| Crystal | Symmetry | Case | Method | Remark | Result | observed |
|---|---|---|---|---|---|---|
| Ba-Sr-Zn compound BaSr₂Zn₂ | C2/c | - | r²SCAN | metallic, and in good metals electrons carry most of the heat | ratio of bulk to shear moduli (K/G) 2.36; longitudinal acoustic velocity 2.53 km s⁻¹; transverse sound velocity 1.31 km s⁻¹; average speed of sound 1.47 km s⁻¹; θ_D 129 K; theoretical minimum κ_L 0.25 W/(m K) | - |
| diamond-cubic Ge | - | Bi on a lattice site neighboring B on a lattice site (Bi_Ge–B_Ge) | r²SCAN | - | pairing energy for B_Ge′ + Bi_Ge• ⇌ (B_Ge–Bi_Ge)× (> 0 is attractive) 0.42 eV | - |
| silver copper gallium fluoride AgCuGaF₆ | C2/c | - | r²SCAN | - | incompressibility 52 GPa | - |
| Fr2LiCrF6 | P-3m1 | - | r2SCAN+U | - | mean combined spin moment of each Cr atom and the polarization it induces 3 μB | - |
| MnSO₄ | Cmcm | - | r2SCAN+U | - | effective mass of electrons along the crystallographic a axis 0.46 m_e; electron m* (∥ b) 0.60 m_e; electron mass parallel to the c-axis 0.63 m_e | - |
| CaAsP | Pm | at 600 K | r²SCAN | - | κ_ph ∥ a 1.4 W/(m K); lattice contribution to the b-axis thermal conductivity 3.6 W/(m K); lattice thermal conductivity along the c axis 1.3 W/(m K) | - |
| yttrium manganese aluminum sulfide YMnAlS₄ | Imma | - | r²SCAN | - | ratio of bulk to shear moduli (K/G) 2.29; longitudinal acoustic velocity 6.16 km s⁻¹; transverse sound velocity 3.24 km s⁻¹; average speed of sound 3.62 km s⁻¹; θ_D 388 K; theoretical minimum κ_L 0.91 W/(m K) | - |
| Ni2PtAu | P4/nmm | - | r²SCAN | - | L* (CIELAB colour) 85; CIELAB a* 1; b* value 5; C* 5 | - |
| C₁₆H₁₂Cl₂O₃ | Cc | - | r2SCAN+rVV10 | - | electron mass parallel to the c-axis 4.1 m_e; electron m* (∥ b) 25 m_e | - |
| barium rhodium oxide Ba₃RhO₆ | C2/m | - | r²SCAN | - | Ba 5p PDOS per atom integrated over occupied states 5.8; occupied Ba 5p band centre relative to the VBM -10.97 eV; Rh 4d PDOS per atom integrated over occupied states 6.4; occupied Rh 4d band centre relative to the VBM -4.71 eV; O 2p PDOS per atom integrated over occupied states 5.1; occupied O 2p band centre relative to the VBM -1.85 eV | - |
| zirconium manganese antimonide Zr₅MnSb₃ | P-62m | - | r²SCAN | - | density of states at the Fermi level 0.57 per eV per atom | - |
| FrCsAgTlCl₆ | F-43m | - | HSE | - | calculated electronic band gap 0.78 eV | - |
| lanthanum iridium germanide La₃Ir₄Ge₄ | Immm | - | r²SCAN | - | incompressibility 134 GPa | - |
| sodium palladium oxide Na₂PdO₂ | Immm | - | HSE06+D3 | - | calculated electronic band gap 3.24 eV | - |
| Ca-Ni-Zn compound CaNi₂Zn₄ | I4/mmm | - | r²SCAN | - | wavelength of the reflectance dip 530 nm; minimum reflectance of the dip 43 % | - |
| BeCN₂ | I-4m2 | mobile holes (h⁺) | r2SCAN + spin-orbit coupling | - | peak relaxation-time-normalized power factor at room temperature 19 ×10¹⁰ W/(m K² s); peak relaxation-time-normalized power factor at 600 K 49 ×10¹⁰ W/(m K² s); peak relaxation-time-normalized power factor at 900 K 82 ×10¹⁰ W/(m K² s) | - |
| strontium calcium oxide SrCa₅O₆ | C2/m | interstitial Ca (Caᵢ), in the growth that favours it most | r2SCAN with HSE06 band edges | further charges may be stable | E_f(q = 0, E_F = E_VBM) 8.54 eV | - |
| Zr-Ti-Bi compound ZrTiBi | Cmcm | - | r²SCAN | - | total magnetic moment per atom 0.31 μ_B/atom | - |
| copper sulfide CuS | F-43m | no spin | r2SCAN+rVV10 | - | volume per atom 17.0 Å³ per atom | CuS (P63/mmc): volume 17.01 Å³/atom (diffraction) |
| La7Co2In2 | Cmmm | - | r²SCAN | - | N_5d(E_F) of La in states/(eV·La atom) 1.01; N_4f(E_F) of La in states/(eV·La atom) 0.11; N_3d(E_F) of Co in states/(eV·Co atom) 0.41; N_5s(E_F) of In in states/(eV·In atom) 0.034; N_5p(E_F) of In in states/(eV·In atom) 0.57 | - |
| titanium oxide TiO | P1 | - | r2SCAN+U shifted to the HSE06 gap | - | 589 nm refractive index for polarization 48° off the c-axis 2.94; n(589 nm) at 34° from the a axis 3.79; 589 nm refractive index for polarization 53° off the c-axis 4.15 | - |
| holmium yttrium nitride Ho₅YN₆ | C2/m | - | HSE | 4f levels left out | calculated electronic band gap 0.93 eV | - |
| Na3Pu3TeS8 | R-3m | - | r²SCAN | - | convex hull distance ΔE_hull 30 meV atom⁻¹; cohesive energy 4.13 eV atom⁻¹; calculated density 5.23 g/cm^3; heat of formation with spin-orbit effects included -1.524 eV atom⁻¹ | - |
| lithium indium aluminum telluride Li₂InAlTe₄ | I-4 | - | DD-r2SCANH with spin-orbit coupling | - | excess of the smallest direct bandgap over the fundamental bandgap at the DD-r2SCANH level 0.15 eV | - |